According to r²SCAN+rVV10, C₁₁H₁₀O₄ in P1̄, #2 has a hole effective mass at 6 degrees from the crystallographic a direction of 5.7 m0 and a hole mass mh at 10° off the b-axis of 8.7 m0.
At the DFT-PBEsol level, Ta₃B₄ in Immm, #71 (-1.2% (001) biaxial strain) shows a cell volume per atom of 10 A^3/atom. Experimentally, unstrained Ta3B4 (Immm) has a volume of 10.30 Å³/atom (diffraction).